Calculated properties

When alpha-GeTe is calculated with PET-OMAD-S (machine-learned potential), the volume per atom is 26.1 Å3/atom. In experiments on GeTe (Fm-3m), the volume is 26.81 Å³/atom (diffraction).
We ran BLYP on α-AlF3 (R-3c) (+3% biaxial strain in the (0001) plane) (remark: doubtful) and found that its volume per atom is 12.7 Å3/atom. When unstrained AlF3 (R-3c) is measured, the volume is 10.90 Å³/atom (diffraction).